Calculated properties

Li3As (Fm-3m, no. 225)
functional: PET-OMAD-S (machine-learned potential)
V/N: 14.0 Å^3/atom
expt.: Li3As (P63/mmc): volume 16.27 Å³/atom (diffraction)

Ni3CuO6 (P1, no. 1), double counting: following, bands: pbesol, kelvin: 600
functional: PBEsol+DMFT at 600 K
magnetic-ion contribution to the states at the poorer edge of the DMFT gap (0 if there is no gap or a wide band sets it): 0.00 %

Re2NiSr4O12 (R-3m, no. 166)
functional: r2SCAN+U
remark: has imaginary modes; without LO-TO splitting
top zone-centre optical mode: 867 cm-1

VRhNiS4 (Imma, no. 74)
functional: r2SCAN
principal EFG component Vzz at the Ni site: -3.07 ×10²¹ V/m²
electric field gradient asymmetry η at the nickel nucleus: 0.94
magnitude of the Ni quadrupole coupling constant: 12.0 MHz
Ni NQR frequency ν_NQR (highest line): 6.83 MHz
principal EFG component Vzz at the Rh site: -1.96 ×10²¹ V/m²
electric field gradient asymmetry η at the rhodium nucleus: 0.00